Simulation summary

Pr2Ni2I (P63/mmc) by DFT-r2SCAN (remark: 4f moments left out; the magnetic order is undecided) → net magnetic moment 0.02 μB/atom
Na₂BeH₄ (Fddd, No. 70) by DFT-r2SCAN → net magnetic moment 0.00 μB/atom
Nb2CP (P63/mmc) by DFT-PBEsol → resistivity from phonons at 300 K (in the basal plane) 16.27 μΩ cm, resistivity from phonons at 300 K (along c) 14.26 μΩ cm, electron-phonon coupling constant λ 0.399, electrons' mean free path at 300 K 8.542 nm
NaAlTe₂ (I4/mcm, No. 140) by DFT-PBE → density 4.27 g/cm³, cohesive energy 3.01 eV/atom
MoCoNiCu (I-4m2) by DFT-PBEsol → bulk modulus 250 GPa
CsTlTe (P3m1, No. 156) by r2SCAN+rVV10 → formation energy -0.78 eV/atom
rhombohedral Al4C3 (R-3m), -0.5% biaxial strain in the (0001) plane by MACE-MPA-0 (machine-learned potential) → energy relative to the unstrained cell 0.740 meV/atom, mean in-plane stress, positive in tension -2.053 GPa
AsTeI (P3m1) by r2SCAN+rVV10 → lowest optical vibration at Γ 70 cm⁻¹, highest vibration at Γ, with the longitudinal shift 220 cm⁻¹, mean frequency of the polar vibrations 76 cm⁻¹
bcc Nb by DFT-PBEsol → density of states within about 0.2 eV of the Fermi level 1.490 states/eV per atom, mean Fermi velocity 5.674 10⁵ m/s, shear modulus (Hill average) 25.30 GPa, Young's modulus (Hill average) 72.56 GPa, elastic constant C11 257.5 GPa, elastic constant C12 146.0 GPa; vs experiment: shear modulus = 38.2 GPa (0 K), Young's modulus = 105 GPa (bcc), C11 = 246 GPa (single crystal, 300 K), C12 = 139 GPa (bcc, single crystal)
BN (Fmm2, No. 42), two-dimensional structure, 3 layers by rev-vdW-DF2 → cleavage energy 0.37 J/m2
SnSe (P3m1, No. 156) by r2SCAN+rVV10 → density 5.38 g/cm³, energy above competing phases 94 meV/atom, cohesive energy 3.47 eV/atom; vs experiment: SnSe (Pnma): cohesive energy = 619 kJ/mol (heats of formation); SnSe (orthorhombic, Pnma): density = 6.18 g/cm³
zinc-blende Si₀.₅Ge₀.₅, at 2 GPa by PBE0 → calculated smallest direct gap 3.345 eV
MgZn2-type ZrRe₂ by DFT-r2SCAN → share of sunlight that a flat surface absorbs 38 %, plasmonic quality −ε1/ε2 at 633 nm 0.13, reflectance at 633 nm 66 %, transmittance of daylight through a film 10 nm thick 15 %, contrast of the reflectance between polarisations at 633 nm 3 points, mean ε2 of the transitions between bands from 800 to 2500 nm 44.1
CdCl2-type CdBr2 (R-3m), +3% uniaxial strain along [11-20] by DFT (LDA) → volume 27.2 Å³/atom
SrAl₄ (I4/mmm, No. 139), neutral Sr vacancy (VSr), 25-atom cell, Sr-rich by DFT-PBE → formation energy 2.61 eV
V Σ5(310) with B and C by DFT-PBE → boundary energy -1.16 J/m², segregation energy -2.05 eV per solute, embrittling potency -1.31 eV per solute, segregation energy of the least bound solute -1.65 eV